Computed values

compound, space group, case, functional, energy of formation [eV/atom], expt.
CuHg2AlTe3Se, #7, -, PET-OMat-S (machine-learned potential), -0.28, -
LiVO2Cl2, #4, -, r²SCAN, -2.08, -
Co3MnO8, #65, -, r²SCAN, -1.32, -
BaMg5Sn2, #71, -, r²SCAN, -0.34, -
ScAgCdP2, P3m1, -, PET-OMat-S (machine-learned potential), -0.53, -
SnZnSeTe, #186, -, vdW-DF, -0.41, -
ScAu2NiB, #123, -, r²SCAN, -0.17, -
MgV2O6, Amm2, -, r²SCAN, -2.60, "MgV2O6 (C2/m): formation enthalpy -2200 kJ/mol (298 K, Kubaschewski's thermochemical tables)"
MgZnCl4, #110, -, r²SCAN, -1.72, -
NaBC, #187, -, PET-OMAD-S (machine-learned potential), -0.02, -
Fr2PtSe2, #71, -, r2SCAN+rVV10, -1.02, -
Sr3Ag2Zn2P4, #164, -, GGA-PBEsol, -0.73, -
MnFeCo2, P4/mmm, -, r²SCAN, -0.20, -
MnMoO6, Pc, -, r²SCAN, -1.50, -
Hf4ZrTiN2, Cmmm, 1 + 1 superlattice, PET-OMAD-S (machine-learned potential), -0.95, -
GaSiO3, I41/a, -, r²SCAN, -2.39, -